Calculated properties

* InTlH (P1): r2SCAN+rVV10 energy above hull 65 meV/atom, cohesive energy 2.39 eV/atom, states at Fermi level 0.23 per eV per atom, unenhanced Sommerfeld coefficient 1.62 mJ/(mol K²), density 7.49 g/cm³, formation energy with spin-orbit coupling 0.064 eV/atom
* InAg (Pmmn): r2SCAN energy above hull 62 meV/atom, cohesive energy 2.63 eV/atom, states at Fermi level 0.28 per eV per atom, unenhanced Sommerfeld coefficient 1.30 mJ/(mol K²), density 8.99 g/cm³
* Sr₂GeN₂ (P4₂/mbc): r2SCAN energy above hull 0.0 meV/atom, cohesive energy 4.23 eV/atom, states at Fermi level 0.03 per eV per atom, unenhanced Sommerfeld coefficient 0.35 mJ/(mol K²), density 4.91 g/cm³
* Ir₅NiV₆ (P2/m): r2SCAN energy above hull 54 meV/atom, cohesive energy 6.20 eV/atom, states at Fermi level 0.78 per eV per atom, unenhanced Sommerfeld coefficient 22.1 mJ/(mol K²), density 13.66 g/cm³, formation energy with spin-orbit coupling -0.505 eV/atom
* ZnPt₂Ta (P4/mmm): r2SCAN energy above hull 0.0 meV/atom, cohesive energy 5.89 eV/atom, states at Fermi level 0.32 per eV per atom, unenhanced Sommerfeld coefficient 3.04 mJ/(mol K²), density 17.43 g/cm³, formation energy with spin-orbit coupling -0.676 eV/atom
* SnGa₆Ag₁₂ (R3̄): r2SCAN energy above hull 59 meV/atom, cohesive energy 2.83 eV/atom, states at Fermi level 0.28 per eV per atom, unenhanced Sommerfeld coefficient 12.3 mJ/(mol K²), density 9.19 g/cm³, formation energy with spin-orbit coupling 0.047 eV/atom
* ErHCl (R3̄m): r2SCAN+rVV10 energy above hull 0.0 meV/atom, states at Fermi level 0.15 per eV per atom, unenhanced Sommerfeld coefficient 1.05 mJ/(mol K²), density 6.43 g/cm³
* Hf2FeSi (Cmcm): r2SCAN energy above hull 127 meV/atom, cohesive energy 6.02 eV/atom, states at Fermi level 0.45 per eV per atom, unenhanced Sommerfeld coefficient 4.28 mJ/(mol K²), density 11.15 g/cm³, formation energy with spin-orbit coupling -0.515 eV/atom
* AgCaSi₂ (Cmcm): r2SCAN energy above hull 42 meV/atom, cohesive energy 3.92 eV/atom, states at Fermi level 0.22 per eV per atom, unenhanced Sommerfeld coefficient 2.12 mJ/(mol K²), density 4.32 g/cm³
* Hf2BiP (R3m): r2SCAN energy above hull 50 meV/atom, cohesive energy 5.46 eV/atom, states at Fermi level 0.09 per eV per atom, unenhanced Sommerfeld coefficient 0.84 mJ/(mol K²), density 11.64 g/cm³, formation energy with spin-orbit coupling -0.854 eV/atom
* YAu2 (Cmcm): r2SCAN energy above hull 77 meV/atom, cohesive energy 4.50 eV/atom, states at Fermi level 0.51 per eV per atom, unenhanced Sommerfeld coefficient 3.63 mJ/(mol K²), density 12.57 g/cm³, formation energy with spin-orbit coupling -0.862 eV/atom [observed: YAu2 (I4/mmm): formation enthalpy -0.8768 eV/atom (high-temperature direct synthesis calorimetry)]
* Sc4CBi2 (I4/mmm): r2SCAN energy above hull 0.0 meV/atom, cohesive energy 4.87 eV/atom, states at Fermi level 0.72 per eV per atom, unenhanced Sommerfeld coefficient 11.90 mJ/(mol K²), density 6.61 g/cm³, formation energy with spin-orbit coupling -0.803 eV/atom
* VWRhPt (Pmmm): r2SCAN energy above hull 66 meV/atom, cohesive energy 6.31 eV/atom, states at Fermi level 0.50 per eV per atom, unenhanced Sommerfeld coefficient 4.68 mJ/(mol K²), density 15.47 g/cm³, formation energy with spin-orbit coupling -0.367 eV/atom
* Al₂CoNb₃C (Fd3̄m): r2SCAN energy above hull 0.0 meV/atom, cohesive energy 6.13 eV/atom, states at Fermi level 0.50 per eV per atom, unenhanced Sommerfeld coefficient 8.19 mJ/(mol K²), density 6.88 g/cm³
* U₃CeK₄S₈ (R3̄m): r2SCAN+rVV10 energy above hull 0.0 meV/atom, cohesive energy 5.04 eV/atom, states at Fermi level 0.05 per eV per atom, unenhanced Sommerfeld coefficient 1.9 mJ/(mol K²), density 4.85 g/cm³, formation energy with spin-orbit coupling -1.853 eV/atom
* Zn₆CuPt₅ (Cmmm): r2SCAN energy above hull 6 meV/atom, cohesive energy 3.98 eV/atom, states at Fermi level 0.23 per eV per atom, unenhanced Sommerfeld coefficient 6.4 mJ/(mol K²), density 14.21 g/cm³, formation energy with spin-orbit coupling -0.521 eV/atom